DFT results

crystal & symmetry & method & result & experimental value \\
\hline
Y2Au3Ga4Al & P-4m2 & DFT (r2SCAN) & number of 4p electrons per gallium atom in filled states 2.5; DOS-weighted average of E − E_F over occupied Ga 4p states -3.38 eV; number of 3p electrons per aluminum atom in filled states 2.2; DOS-weighted average of E − E_F over occupied Al 3p states -4.08 eV & - \\
NaYbAsS4 & Ama2 & DFT (r2SCAN) & average volume per atom 22.7 Å3/atom & - \\
D024 ZrPd3 & - & optB88-vdW & average volume per atom 16.3 Å3/atom & volume = 15.74 Å³/atom (diffraction) \\
NbSeCl3 & P2/c & HSE06 + spin-orbit coupling & undoped electrical conductivity over relaxation time along the best-conducting direction at 900 K 0.00013 ×10¹⁸ per Ω m s; undoped conductivity-to-relaxation-time ratio in the second most conductive principal direction at 900 K 5.1e-05 ×10¹⁸ per Ω m s; σ_3/τ (undoped, 900 K) 3e-05 ×10¹⁸ per Ω m s & - \\